Calculated properties

La<sub>2</sub>NiSn<sub>3</sub> in Cm, No. 8
functional: r2SCAN
volume: 25.9 Å^3/atom

Si<sub>3</sub>Ge<sub>2</sub>Sn in I-4m2, No. 119, [001] axis strained uniaxially by -3.6%
functional: vdW-DF3-opt2
volume: 23.0 Å^3/atom

copper(II) sulfide (CuS) in P6<sub>3</sub>mc, No. 186
functional: r2SCAN
volume: 17.2 Å^3/atom
measured: CuS (P63/mmc): volume 16.82 Å³/atom (55 K, diffraction)

ordered Na<sub>0.75</sub>Li<sub>0.25</sub>AgCl<sub>2</sub> in R-3m, No. 166
functional: r2SCAN
volume: 21.2 Å^3/atom

Nb<sub>2</sub>MnAu<sub>9</sub> in P4/mmm, No. 123
functional: PET-OMat-S (machine-learned potential)
volume: 18.0 Å^3/atom

BaMg<sub>2</sub>AuZn in I4mm, No. 107
functional: r2SCAN
volume: 25.5 Å^3/atom

ordered AgGa<sub>0.5</sub>Al<sub>0.5</sub>O<sub>2</sub> in Pnnm, No. 58
functional: r2SCAN
volume: 11.5 Å^3/atom

MnNpSe<sub>3</sub> in Cmcm, No. 63
functional: r2SCAN
volume: 23.0 Å^3/atom

Ti<sub>2</sub>CoGa in F-43m, No. 216
functional: PBEsol
volume: 13.7 Å^3/atom

ZrMnSi in Pnma
functional: r2SCAN
volume: 16.2 Å^3/atom

CuAlSSe in C2, No. 5
functional: SevenNet-l3i5+D3(BJ) (machine-learned potential)
volume: 19.6 Å^3/atom

Fe<sub>3</sub>Pt<sub>5</sub>CoNi in Pm, No. 6
functional: PET-OMat-S (machine-learned potential)
volume: 13.1 Å^3/atom

CrFeP<sub>2</sub> in Pmc2<sub>1</sub>, No. 26
functional: r2SCAN
volume: 12.0 Å^3/atom

half-Heusler MgNiSb
functional: r2SCAN
volume: 18.3 Å^3/atom

Ti<sub>5</sub>WCo<sub>4</sub> in P4/mmm, No. 123
functional: vdW-DF3-opt1
volume: 13.3 Å^3/atom

wurtzite BeS in P63mc, at 1.5 GPa
functional: SCAN+rVV10
volume: 14.1 Å^3/atom